* lanthanum tungsten oxide (La6WO12) in R-3: r²SCAN V/N 16.0 Å³/atom
* Ca-Sc-In compound Ca5ScIn6 in Immm: r²SCAN ħω_p 4.11 eV, Fermi velocity v_F (rms) 6.50 ×10⁵ m/s, interconnect figure of merit ρλ 20.2 ×10⁻¹⁶ Ω m², smallest intraband plasma frequency 3.94 eV, maximum plasma frequency 4.37 eV, resistivity–mean free path product along the best axis 18.6 ×10⁻¹⁶ Ω m²
* Mo-Mn compound Mo5Mn in Cmmm: r²SCAN spin wave (SW) bandwidth W_SW 300 meV
* rubidium tungstate (Rb2WO4) in C2/m, vacant O site (Va_O), site 4i at 0.17 0 0.63, in the growth that favours it most: r2SCAN with HSE06 band edges formation energy with the Fermi level at midgap 1.15 eV
* Cu-Al compound Cu2Al in Fm-3m: BLYP electronic DOS in a window of about ±0.2 eV centered on the Fermi energy 0.425 states/eV per atom, Fermi-surface average of v_F 10.40 10⁵ m/s
* Sr2Ag2CoO2Se2 in I4/mmm: LDA electronic DOS in a window of about ±0.2 eV centered on the Fermi energy 0.580 states/eV per atom, near-E_F spin polarization -86.44 %, largest on-site spin moment 2.000 Bohr magnetons [observed: ordered moment 3.7 μB (for Co, 5 K, powder neutron diffraction)]
* Sc6BiP2Se3 in C2/m: r²SCAN nearest-neighbour Sc–P distance 2.60 Å, nearest-neighbour Sc–Se distance 2.68 Å, nearest-neighbour Sc–Bi distance 2.86 Å
* HgC4N2H4Br2 in C2/m, holes: HSE06+SOC S (900 K, doping 1e+18 cm⁻³) 736 μV/K, S (900 K, doping 1e+19 cm⁻³) 538 μV/K, S (900 K, doping 1e+20 cm⁻³) 339 μV/K, S (900 K, doping 1e+21 cm⁻³) 137 μV/K